Calculated properties

Compound & Symmetry & Case & Theory & Remark & Result & experimental value \\
\hline
a-SrTiO$_{3}$ & - & V$_{\mathrm{Sr}}$ & HSE06 hybrid DFT & this method failed its lab check; a learned potential made the glass & SD of the (0/-1) level above E$_{V}$ over sites 0.26 eV; SD of the (-1/-2) level above E$_{V}$ over sites 0.15 eV; SD of the (0/-2) level above E$_{V}$ over sites 0.12 eV & - \\
BaGeTeO$_{6}$ & P312, No. 149 & Sb$_{\mathrm{Ge}}$, in the growth regime where the defect forms most readily & r2SCAN with HSE06 band edges & further charges may be stable & defect formation energy at the valence band maximum (q = +1) -2.82 eV; defect formation energy at the valence band maximum (q = -1) 6.21 eV & - \\
Ca$_{3}$Rh$_{4}$Ge$_{4}$ & I-43m, No. 217 & - & r2SCAN meta-GGA & - & C$_{abs}$/V of a small sphere in water (400–700 nm) 20 μm²/μm³; C$_{abs}$/V of a small sphere in water (700–1350 nm) 8.2 μm²/μm³ & - \\
MgCrCo$_{2}$P$_{2}$(101) slab & P2$_{1}$/m, No. 11 & - & r2SCAN meta-GGA & - & WF 3.79 eV & - \\
TlGeAsO$_{4}$ & P2$_{1}$/m, No. 11 & - & r2SCAN+rVV10 & - & NN Ge–O separation 1.70 Å; NN As–O separation 1.78 Å; NN Tl–O separation 2.53 Å & - \\
InGeP & Pmn2$_{1}$, No. 31 & - & r2SCAN+rVV10 & - & cell volume per atom 24.5 Å^3/atom & - \\
V(PO4)F & C2/c & at 600 K & r2SCAN+U & - & intragrain lattice thermal conductivity along a for a grain size of 100 nm 5.0 W/m-K; κ$_{L}$ along b in a single 100 nm grain 2.2 W/m-K; κ$_{L}$ along c in a single 100 nm grain 4.6 W/m-K & - \\
La2CdZnSb2O2 & P-4m2 & - & HSE06 hybrid DFT & - & computed minimum vertical band gap 1.044 eV; directionally averaged hole effective mass (harmonic mean) 0.300 m_e & - \\
alpha-Sn & - & external pressure of 2 GPa & DFT-LDA & - & computed band gap 0.00 eV & Sn (α, Fd-3m) at ambient pressure: band gap = 0.0 eV (300 K) \\
Ca$_{3}$SiO(110) [Pnma]/Sr$_{2}$NBr(0001) [R-3m] & - & - & r2SCAN+rVV10 & - & work of separation 0.64 J m-2; d$_{min}$ (film–substrate) 2.93 Å; interface dipole barrier -0.94 eV & - \\
dreyerite (BiVO$_{4}$) & - & under biaxial strain of +1.5% in the (001) plane & DFT (PBEsol) & without LO-TO splitting & highest-frequency Γ mode without LO–TO splitting 849 cm^-1 & unstrained BiVO4 (I41/amd): highest zone-centre phonon = 858 cm⁻¹ (Raman) \\
Sr3TeS2 & Immm & - & r2SCAN+rVV10 & - & Pugh's ratio B/G 1.54; compressional wave velocity 4.57 km/s; transverse sound velocity 2.70 km/s; average acoustic velocity 2.99 km/s; Debye temp. 285 K; lower limit of lattice thermal conductivity 0.57 W/m-K & - \\
diamond (C) & - & Sn$_{\mathrm{C}}$ & DD-RSH-CAM & - & luminescence band width at room temperature for capture of an electron by the defect with charge +1 0.38 eV & - \\
Mg$_{4}$Ag$_{3}$Ga$_{2}$ & C2/m, No. 12 & - & r2SCAN meta-GGA & - & computed band gap 0.00 eV & - \\
AgIn(SO4)2 & C2/m & Sn on In's site & DD-RSH-CAM & - & (+1/-1) defect level above the top of the valence band 4.53 eV; (+1/-1) defect level below the bottom of the conduction band 2.55 eV & - \\
La$_{2}$Si$_{2}$O$_{7}$ & P1, No. 1 & H$_{\mathrm{i}}$ & DD-RSH-CAM & - & (+1/-1) defect level above the top of the valence band 5.68 eV; (+1/-1) defect level below the bottom of the conduction band 2.19 eV & - \\